First-principles data

Experiment gives Cs2AgBiCl6 (Fm-3m) at ambient pressure a volume of 31.43 Å³/atom (293 K, diffraction).
Q: What does SevenNet-l3i5 (machine-learned potential) give for Cs2AgBiCl6 double perovskite [Fm-3m] (at 1 GPa)?
A: The volume is 31.7 Å3/atom.

Measurements on Ni9LaSi4 (I4/mcm) find a volume of 12.71 Å³/atom (diffraction).
Task: estimate the DFT-PBEsol result for Ni9LaSi4 [I4/mcm].
Answer: volume 12.2 Å3/atom

Q: What does DFT-r2SCAN give for ordered Ca3W0.5Mo0.5O6 [R-3]?
A: The volume is 13.8 Å3/atom.

Task: estimate the DFT-r2SCAN result for Rh3Fe [Pm-3m].
Answer: volume 13.5 Å3/atom

Q: What does r2SCAN+rVV10 give for MgLi2H4 [I4/mmm]?
A: The volume is 9.4 Å3/atom.

In experiments on BAs (F-43m), the volume is 13.63 Å³/atom (diffraction).
Task: estimate the PBE+D3 result for cubic boron arsenide.
Answer: volume 13.8 Å3/atom

Q: What does r2SCAN+rVV10 give for PdCsTe2 [C2/m]?
A: The volume is 36.3 Å3/atom.

Task: estimate the DFT-r2SCAN result for AlMgSi [Cmcm].
Answer: volume 17.9 Å3/atom

Experiment gives HfSiO4 (I41/amd) a volume of 10.73 Å³/atom (diffraction).
Task: estimate the DFT-r2SCAN result for hafnon (hafnium silicate).
Answer: volume 10.7 Å3/atom

Experimentally, Pb2MgWO6 (Pnma) has a volume of 12.90 Å³/atom (diffraction).
Task: estimate the DFT-PBEsol result for cubic lead magnesium tungstate.
Answer: volume 12.6 Å3/atom

Task: estimate the DFT-PBE result for Co2NbScSb2 [I-42d].
Answer: volume 18.1 Å3/atom

Q: What does PET-OMAD-S (machine-learned potential) give for ordered PbSe0.5S0.5 [P4/mmm]?
A: The volume is 27.1 Å3/atom.

Task: estimate the DFT-r2SCAN result for ScY2B2N3 [Cmmm].
Answer: volume 11.7 Å3/atom

Task: estimate the r2SCAN+rVV10 result for CaK2GeCl6 [Fm-3m].
Answer: volume 29.2 Å3/atom

Task: estimate the DFT-r2SCAN result for OsMgSi [Pnma].
Answer: volume 15.4 Å3/atom

Q: What does PET-MAD-S 1.6 (machine-learned potential) give for AlGa2NAs2 [I-4m2]?
A: The volume is 18.5 Å3/atom.